- SnNi4Zr (#216): DFT-r2SCAN Ni-site μ_spin magnitude (incl. SOC) 0.19 μB, total spin magnetic moment with spin-orbit coupling 0.58 μB per formula unit
- MnTe(11-20) on a ZrGeO4(001) substrate: r2SCAN+rVV10 with HSE06 band edges valence band offset ΔE_v (positive if lower in ZrGeO4) 4.52 eV, conduction band offset ΔE_c (positive if lower in ZrGeO4) -0.241 eV
- Al2In (#139): optB86b-vdW (remark: doubtful: it includes the strain energy of another functional's geometry) E_form 0.1 eV atom⁻¹
- WLa2BaO7 (#14): DFT-r2SCAN ε_∞ 4.57, ionic dielectric constant 23.8, index of refraction 2.14, Δn 0.041, normal-incidence reflectivity from ε_∞ 0.132, optical polarizability 21.0 Å³ per formula unit
- AuYSrSe3 (#12): r2SCAN+rVV10 nearest-neighbour Au–Se distance 2.58 Å, nearest-neighbour Y–Se distance 2.85 Å, nearest-neighbour Sr–Se distance 3.06 Å
- Gd2Si2O7 (P21/c): DFT-r2SCAN E_form -3.4 eV atom⁻¹
- AuNi2Y2 (#127): DFT-r2SCAN worst-axis resistivity scaling figure of merit ρ_0 × λ 13.4 ×10⁻¹⁶ Ω m²
- Zn2Cu3Y (#191): DFT-r2SCAN 4d orbital population per Y atom (occupied states) 2.5, band center ε_4d − E_F of occupied Y states -2.37 eV, 3d orbital population per Cu atom (occupied states) 9.8, band center ε_3d − E_F of occupied Cu states -3.15 eV, 3d orbital population per Zn atom (occupied states) 9.9, band center ε_3d − E_F of occupied Zn states -7.61 eV
- beta-Zn2BaAs2 (#139), holes: r2SCAN with spin–orbit coupling (remark: The undoped crystal's own electrons and holes change the coefficient by 10 μV/K or more up to 10¹⁹ per cm³ at 300 K, up to 10²⁰ at 600 K and up to 10²⁰ at 900 K, and the second set's often at heavier doping and lower temperature too. Those values, of which some even have their sign reversed, hang on the overlap, and on giving electrons and holes the same relaxation time. r2SCAN can close a real gap. HSE06 gives these bands a gap of 0.27 eV) Seebeck coefficient at 600 K and a carrier concentration of 1e+18 cm⁻³ -26 uV/K, Seebeck coefficient at 600 K and a carrier concentration of 1e+19 cm⁻³ 15 uV/K, Seebeck coefficient at 600 K and a carrier concentration of 1e+20 cm⁻³ 115 uV/K, Seebeck coefficient at 600 K and a carrier concentration of 1e+21 cm⁻³ 92 uV/K
- Ni7Mn (#225): DFT-r2SCAN volume-specific absorption cross-section σ_abs/V of a small sphere in H₂O (400–700 nm) 15 μm²/μm³, volume-specific absorption cross-section σ_abs/V of a small sphere in H₂O (700–1350 nm) 4.2 μm²/μm³
- TiTa2Pt (P42/mmc): DFT-r2SCAN imaginary dielectric function ε_2 (interband only) at 0.5 eV 77, imaginary dielectric function ε_2 (interband only) at 0.75 eV 59, imaginary dielectric function ε_2 (interband only) at 1 eV 44, imaginary dielectric function ε_2 (interband only) at 1.25 eV 43, imaginary dielectric function ε_2 (interband only) at 1.5 eV 51, imaginary dielectric function ε_2 (interband only) at 2 eV 36
- CoS2 (Pa-3): DFT-r2SCAN modulus of rigidity (G) 65.8 GPa, Young's modulus (Y) 166 GPa, lateral contraction ratio ν 0.26, density 4.84 g/cm^3, B 116 GPa, universal anisotropy index A^U 0.21 [measured: density = 4.82 g/cm³ (cattierite, 298 K, X-ray cell volume), bulk modulus = 118.3 GPa (cattierite, single crystal, isothermal, linear P-V fit to 3.6 GPa, static compression)]
- Pd2La3Si3 (#63): DFT-r2SCAN palladium electric field gradient (V_zz) 18.3 ×10²¹ V/m², Pd quadrupolar asymmetry parameter η_Q 0.06, abs(C_Q) for Pd 292 MHz, highest NQR transition frequency for Pd 87.7 MHz
- B1 HfN: HSEsol a 4.491 Å [measured: a = 4.52 Å (experimental value quoted from Structure Reports)]
- C8H13I2NO (#4): r2SCAN+rVV10 elastic constant C44 1.5 GPa, elastic constant C55 9.0 GPa, elastic constant C66 4.7 GPa, elastic constant C15 3.9 GPa, elastic constant C25 0.4 GPa, elastic constant C35 0.8 GPa
- BaIrPdIn2 (P4/nmm): DFT-r2SCAN free-carrier plasma frequency 3.99 eV, v_F,rms 5.01 ×10⁵ m/s, ρ·λ 16.4 ×10⁻¹⁶ Ω m², ω_p,min 2.95 eV, maximum plasma energy ħω_p 4.42 eV, ρ_0λ along the best axis 13.4 ×10⁻¹⁶ Ω m²
- Cu6La2Sr2Ba2O13 (#42): DFT-r2SCAN elastic constant C11 222 GPa, elastic constant C12 95.3 GPa, elastic constant C13 63.0 GPa, elastic constant C22 207 GPa, elastic constant C23 58.9 GPa, elastic constant C33 159 GPa
- Mg7Sr6H26 (#12): DFT-r2SCAN density 2.60 g/cm^3
- Na2LiAgSe2 (Ibam): DFT-r2SCAN formation energy relative to the convex hull 0.0 meV atom⁻¹, atomization energy per atom 3.00 eV atom⁻¹, density 4.23 g/cm^3
- ZnNa2GeO4 (#7), 600 K: DFT-r2SCAN cutoff frequency for 50% of the phonon heat transport in 100 nm grains 60 cm^-1, cutoff frequency for 90% of the phonon heat transport in 100 nm grains 171 cm^-1
- CdHgZnSe3 (Pmm2), on the lattice of CdHgZnS3: TASK theoretical lowest direct bandgap 1.555 eV
- IrNi2Hf5 (#140): DFT-r2SCAN free-carrier plasma frequency 2.05 eV, v_F,rms 1.80 ×10⁵ m/s, ρ·λ 23.0 ×10⁻¹⁶ Ω m², ω_p,min 1.55 eV, maximum plasma energy ħω_p 2.26 eV, ρ_0λ along the best axis 19.5 ×10⁻¹⁶ Ω m²
- PdCoCsF6 (#74): r2SCAN+U nearest-neighbour Co–F distance 1.96 Å, nearest-neighbour Pd–F distance 1.97 Å, nearest-neighbour Cs–F distance 3.06 Å
- NiCoYGe2 (#119): DFT-r2SCAN elastic constant C11 224 GPa, elastic constant C12 59.5 GPa, elastic constant C13 89.2 GPa, elastic constant C33 212 GPa, elastic constant C44 77.6 GPa, elastic constant C66 67.9 GPa